Q: What does DFT-r2SCAN give for ZnIn4P4S (R3m)?
A: The compression modulus is 68 GPa.

Q: What does r2SCAN+rVV10 give for La3FeSb (Pm-3m)?
A: The compression modulus is 59 GPa.

Q: What does r2SCAN+rVV10 give for Sn4GeTe5 (R-3m)?
A: The compression modulus is 48 GPa.
In the lab, Sn0.8Ge0.2Te (alloy, Fm-3m) shows a bulk modulus of 36.89 GPa (diamond-anvil synchrotron X-ray diffraction at room temperature).

Task: estimate the DFT-r2SCAN result for V12PtGa3 (Pmmm).
Answer: compression modulus 164 GPa

Task: estimate the DFT-r2SCAN result for Bi2CuScS5 (Cmc21).
Answer: compression modulus 26 GPa

Task: estimate the DFT-r2SCAN result for CoIrSn4 (P4/mmm).
Answer: compression modulus 117 GPa

Task: estimate the DFT-r2SCAN result for LiHF2 (R-3m).
Answer: compression modulus 56 GPa

Q: What does PET-OMat-S (machine-learned potential) give for PdFe2CoNi (P4mm)?
A: The compression modulus is 164 GPa.

Q: What does DFT-r2SCAN give for NaC4N3 (P-1)?
A: The compression modulus is 19 GPa.

Task: estimate the DFT-r2SCAN result for Pt3AuZn4 (P4/mmm).
Answer: compression modulus 175 GPa

Task: estimate the DFT-r2SCAN result for CsCO2N6 (P21/c).
Answer: compression modulus 13 GPa

Task: estimate the DFT-r2SCAN result for LaMgB3O7 (Cmme).
Answer: compression modulus 198 GPa

Task: estimate the DFT-r2SCAN result for K2Mo2O7 (P-1).
Answer: compression modulus 32 GPa

Q: What does r2SCAN+rVV10 give for CuCd2InS4 (I-42m)?
A: The compression modulus is 69 GPa.

Task: estimate the DFT-r2SCAN result for Ta12O29 (C2/m).
Answer: compression modulus 196 GPa

Q: What does DFT-r2SCAN give for Ti6C3O2 (C2/m)?
A: The compression modulus is 213 GPa.

Task: estimate the DFT-r2SCAN result for Ti4NbS8 (R-3m).
Answer: compression modulus 86 GPa

Q: What does r2SCAN+rVV10 give for Bi2CuF12 (P-1)?
A: The compression modulus is 29 GPa.

Task: estimate the DFT-r2SCAN result for Ti3Ta2Re4Pd (P4/mmm).
Answer: compression modulus 245 GPa

Q: What does DFT-r2SCAN give for Ca6As2ON (P4/mmm)?
A: The compression modulus is 63 GPa.

Q: What does DFT-r2SCAN give for Cs2Rb3IO6 (C2/m)?
A: The compression modulus is 39 GPa.

Q: What does r2SCAN+rVV10 give for Ca2CdSb2 (Cmc21)?
A: The compression modulus is 38 GPa.

Q: What does r2SCAN+U give for BiFeO(AsO4) (P-1)?
A: The compression modulus is 68 GPa.

Q: What does DFT-r2SCAN give for Y3Pt12Al (P4/mmm)?
A: The compression modulus is 197 GPa.